First-principles data

- antifluorite Mg2Sn (Fm-3m): mBJ calculated band gap E_g 0.2 eV; vs experiment: band gap = 0.36 eV (antifluorite, 0 K)
- Ga2GeS (I-42d, no. 122): GGA-PBEsol calculated band gap E_g 0.7 eV
- TaIrRuSe6 (P-1, no. 2): r²SCAN+rVV10 calculated band gap E_g 0.1 eV
- carbon dioxide (Pnma, no. 62): B3LYP calculated band gap E_g 8.5 eV
- CaYIrGa (Amm2): r²SCAN calculated band gap E_g 0.0 eV
- Ni3Rh2Pt6 (P-1): r²SCAN calculated band gap E_g 0.0 eV
- IrSiTe (P21/c, no. 14): HSE calculated band gap E_g 1.6 eV
- WIn2O7 (I4/m, no. 87): r²SCAN+rVV10 calculated band gap E_g 1.9 eV
- tetradymite-type Bi2Te2Se (R-3m, no. 166), +3% [11-20] uniaxial strain: PBE0 calculated band gap E_g 1.0 eV; vs experiment: unstrained Bi2Te2Se (kawazulite, rhombohedral tetradymite-type, R-3m): band gap = 0.28 eV (295 K, infrared transmission)
- CoCr3As4 (P2/m, no. 10): r²SCAN calculated band gap E_g 0.0 eV
- ZnAg2 (C2/m, no. 12): r²SCAN calculated band gap E_g 0.0 eV
- CeSm3N4 (Cmmm): HSE (remark: 4f levels left out) calculated band gap E_g 0.0 eV
- Sn3Ga8In3 (Immm, no. 71): r²SCAN calculated band gap E_g 0.0 eV
- Ni6Y3Si2 (Im-3m, no. 229): r²SCAN calculated band gap E_g 0.0 eV
- C16H14BrCuN2O (P-1, no. 2): HSE calculated band gap E_g 1.6 eV
- Lu2Ti1.3Sn0.7O7 (Fd-3m, no. 227), chemically disordered alloy: HSE calculated band gap E_g 4.6 eV